Hydrogen (H)
First ionization potential: 13.60 eV

Helium (He)
First ionization potential: 24.59 eV

Lithium (Li)
First ionization potential: 5.39 eV

Beryllium (Be)
First ionization potential: 9.32 eV

Boron (B)
First ionization potential: 8.30 eV

Carbon (C)
First ionization potential: 11.26 eV